Simulation summary

Crystal & Symmetry & System & Theory & Result & measured \\
\hline
monoclinic Mg$_{3}$B$_{5}$H$_{21}$ & Cc, no. 9 & - & a learned potential, harmonic, at constant volume, on a structure that the potential relaxed and DFT didn't & MLIP harmonic C$_{V}$(298 K) 293 J/(mol K) & - \\
D022 VAl3 & I4/mmm & - & PBEsol & frequency of the lowest Γ-point optical mode (negative values denote imaginary frequencies) 220.7 1/cm; mean linear expansion coefficient α at 300 K 10.05 ppm/K; linear thermal expansion coefficient perpendicular to the c axis at 300 K 9.694 ppm/K; linear expansion coefficient α$_{∥c}$ at 300 K 10.77 ppm/K; heat-capacity-weighted average of the mode Grüneisen parameters at 300 K 1.544; isobaric heat capacity at 300 K 87.68 J/(mol K) & - \\
rhombohedral AgBiTe$_{2}$ & R$\bar{3}$m, no. 166 & element: Ag & PET-OMAD, harmonic (on a structure that the potential relaxed and DFT didn't) & upper-to-lower edge frequency ratio of the lowest phonon band gap (machine-learning potential, 1 if no gap) 1; zero-point energy from a machine-learned potential 14.0 meV per atom; S$_{vib}$ (298 K, MLIP) 210.4 J/(mol K); MLIP harmonic C$_{V}$(298 K) 98.4 J/(mol K); MLIP-predicted mean silver phonon frequency 69 1/cm; rms displacement of Ag along one axis at 298 K from a machine-learned potential 0.156 angstrom & - \\
tetragonal Lu$_{5}$YCu$_{4}$ & P4/mmm, no. 123 & element: Y & a learned potential, harmonic, at constant volume, on a structure that the potential relaxed and DFT didn't & MLIP harmonic C$_{V}$(298 K) 244 J/(mol K) & - \\
monoclinic Li$_{2}$CaMgCl$_{6}$ & C2/c, no. 15 & - & PBEsol, harmonic, at constant volume & vibrational heat capacity at 298 K from PBEsol harmonic phonon calculations 229 J/(mol K) & - \\
rock-salt NaCl & Fm-3m & - & PBEsol & mean linear expansion coefficient α at 300 K 36.29 ppm/K; heat-capacity-weighted average of the mode Grüneisen parameters at 300 K 1.601; isobaric heat capacity at 300 K 50.28 J/(mol K); entropy at 298.15 K 71.34 J/(mol K) & linear thermal expansion coefficient = 40.4 10⁻⁶/K (293 K), Grüneisen parameter = 1.59 (rock salt, 298 K, from expansion, bulk modulus and heat capacity), heat capacity = 50.51 J/(mol K) (298 K), standard entropy = 17.33 cal/(mol K) (298 K) \\
rhombohedral K$_{3}$ScBr$_{6}$ & R$\bar{3}$, no. 148 & - & a learned potential, harmonic, on a structure that the potential relaxed and DFT didn't & upper-to-lower edge frequency ratio of the lowest phonon band gap (machine-learning potential, 1 if no gap) 1.13; zero-point energy from a machine-learned potential 19.9 meV per atom; S$_{vib}$ (298 K, MLIP) 471 J/(mol K) & - \\
hexagonal ReB$_{2}$ & - & - & PBEsol & frequency of the lowest Γ-point optical mode (negative values denote imaginary frequencies) 152.2 1/cm; mean linear expansion coefficient α at 300 K 3.691 ppm/K; linear thermal expansion coefficient perpendicular to the c axis at 300 K 3.712 ppm/K; linear expansion coefficient α$_{∥c}$ at 300 K 3.648 ppm/K; heat-capacity-weighted average of the mode Grüneisen parameters at 300 K 1.371; isobaric heat capacity at 300 K 47.04 J/(mol K) & linear thermal expansion coefficient = 4.8 10⁻⁶/K (along c, 300 K, high-temperature X-ray powder diffraction), linear thermal expansion coefficient = 4.5 10⁻⁶/K (in the basal plane, 300 K, high-temperature X-ray powder diffraction) \\
rhombohedral Ca$_{4}$LaN$_{3}$ & R$\bar{3}$m, no. 166 & - & PBEsol, harmonic, at constant volume & vibrational heat capacity at 298 K from PBEsol harmonic phonon calculations 179.2 J/(mol K) & - \\
tetragonal KAuTe$_{2}$ & P4/mbm, no. 127 & element: K & PBEsol, harmonic & top-to-bottom frequency ratio of the lowest-lying gap in the PBEsol phonon spectrum (1 when there is no gap) 1.19; harmonic ZPVE at the GGA-PBEsol level 17.8 meV per atom; S$_{vib}$ (298 K, PBEsol) 194.8 J/(mol K); mean vibration frequency ⟨ω⟩ of potassium atoms with the PBEsol functional 91 1/cm; PBEsol ⟨F⟩ of K 20 N/m; single-axis r.m.s. vibration amplitude of potassium at 0 K calculated with the PBEsol functional 0.0718 angstrom & - \\
trigonal Ca$_{3}$Al$_{2}$Ge$_{4}$O$_{14}$ & P321, no. 150 & - & a learned potential, harmonic, on a structure that the potential relaxed and DFT didn't & upper-to-lower edge frequency ratio of the lowest phonon band gap (machine-learning potential, 1 if no gap) 1.03; zero-point energy from a machine-learned potential 78.7 meV per atom; S$_{vib}$ (298 K, MLIP) 393 J/(mol K) & - \\
cubic ordered Al$_{0.75}$In$_{0.25}$Sb & P$\bar{4}$3m, no. 215 & - & PBEsol & mean linear expansion coefficient α at 300 K 4.269 ppm/K; heat-capacity-weighted average of the mode Grüneisen parameters at 300 K 0.519; isobaric heat capacity at 300 K 46.42 J/(mol K); entropy at 298.15 K 72.02 J/(mol K) & - \\